- VPt intermetallic in No. 123: DFT (PBEsol) volume 14 Å³/atom [experiment: volume 14.08 Å³/atom (diffraction)]
- CaTm3HO2F6 in P21/m: DFT (r2SCAN) volume 13 Å³/atom
- La2Ni4AuGe3 in P-4m2: DFT (r2SCAN) volume 17 Å³/atom
- SrPd₃Au₂ intermetallic in No. 191: DFT (r2SCAN) volume 20 Å³/atom
- hexagonal lanthanum oxysulphide, uniaxial strain ε = -3% along [11̄00]: DFT-LDA volume 19 Å³/atom [experiment: unstrained La2O2S (P-3m1): volume 19.70 Å³/atom (diffraction)]
- NaCl-type thorium nitride: DFT (r2SCAN) volume 17 Å³/atom [experiment: volume 17.01 Å³/atom (diffraction)]
- CaPdMnGe₂ (calcium palladium manganese germanide) in No. 119: DFT (PBEsol) volume 18 Å³/atom
- Ti5Co4Ga in P4/mmm: DFT (r2SCAN) volume 14 Å³/atom
- Ge₃C in No. 164: PET-OMAD-S (machine-learned potential) volume 17 Å³/atom
- ScZr₃C₃Sb in No. 186: DFT (r2SCAN) volume 16 Å³/atom
- Fe₃Pd₈ intermetallic in No. 12: hybrid DFT (HSE06) volume 15 Å³/atom
- CoNiAg₂ intermetallic in No. 187: EAM (force field) volume 14 Å³/atom
- Cs4Ag2PAs in Amm2, -0.8% biaxial strain in the (100) plane: DFT (r2SCAN) volume 36 Å³/atom
- YGa₂AlN₄ (yttrium gallium aluminum nitride) in No. 25: hybrid DFT (HSE06) volume 13 Å³/atom
- RhSbTeO₆ in No. 4: r2SCAN+rVV10 volume 12 Å³/atom
- SrCd₂Ge₂ (strontium cadmium germanide) in No. 139: DFT (r2SCAN) volume 24 Å³/atom [experiment: volume 24.18 Å³/atom (diffraction)]
- ThIrBi intermetallic in No. 216: DFT (r2SCAN) volume 27 Å³/atom
- magnesia: rSCAN volume 9 Å³/atom [experiment: volume 9.34 Å³/atom (296 K, diffraction)]
- elemental silicon in No. 12: r2SCAN0 volume 21 Å³/atom [experiment: Si (Fd-3m): volume 20.02 Å³/atom (300 K, diffraction)]
- ferrous titanate in No. 9: r2SCAN+U volume 11 Å³/atom [experiment: FeTiO3 (R-3): volume 10.53 Å³/atom (diffraction)]
- CaMg₂Zn₆ intermetallic in No. 191: DFT (r2SCAN) volume 18 Å³/atom
- ScZr₂Au₃Al₃ intermetallic in No. 38: hybrid DFT (HSE06) volume 18 Å³/atom
- MgScHf₂N (magnesium scandium hafnium nitride) in No. 123: DFT (r2SCAN) volume 18 Å³/atom
- AuInSn intermetallic in No. 99, at 4 GPa: MACE-MPA-0 (machine-learned potential) volume 23 Å³/atom
- Ca₃La₂N₄ (calcium lanthanum nitride) in No. 12: DFT (r2SCAN) volume 19 Å³/atom
- ordered CaMgSe₀.₅S₁.₅ in No. 13: DFT (r2SCAN) volume 21 Å³/atom
- TaPd intermetallic in No. 129, (001) biaxial strain, ε = -3%: DFT (r2SCAN) volume 16 Å³/atom
- Pt₂AgCu₄ intermetallic in No. 160: EAM (force field) volume 13 Å³/atom
- LaPdSnGe (lanthanum palladium tin germanide) in No. 63: DFT (r2SCAN) volume 23 Å³/atom
- BaSr₂SbN in No. 194: DFT (r2SCAN) volume 30 Å³/atom
- WSSe in No. 187, (0001) biaxial strain, ε = -1%: GFN1-xTB (tight binding) (remark: doubtful: it relaxed to a cell whose proportions differ from the given one's by over 8%) volume 18 Å³/atom
- Sc₄BiSb₃Te₄ in No. 107: DFT (r2SCAN) volume 28 Å³/atom